First-principles data

When K₂UCl₅ (Pnma) is calculated with hybrid DFT (HSE06), the computed minimum direct band gap is 3.22 eV.

We ran hybrid DFT (HSE06) on C$_{10}$H$_{11}$N$_{3}$O$_{5}$ (P$\bar{1}$) and found that its computed minimum direct band gap is 3.27 eV and its computed band gap with SOC is 3.26 eV.

We ran hybrid DFT (HSE06) on CuGaO2 (I-42d) and found that its computed minimum direct band gap is 0.41 eV, its computed band gap with SOC is 0.38 eV and its computed spin-orbit-corrected direct band-gap energy is 0.38 eV. Measurements on CuGaO2 (delafossite) find an optical gap of 3.6 eV (direct absorption edge). Measurements on CuGaO2 (Pna21) find a band gap of 1.47 eV (powder, diffuse reflectance absorption edge).

We ran hybrid DFT (HSE06) on Cs$_{3}$CrCl$_{7}$ (P2$_{1}$/c) and found that its computed minimum direct band gap is 0.84 eV.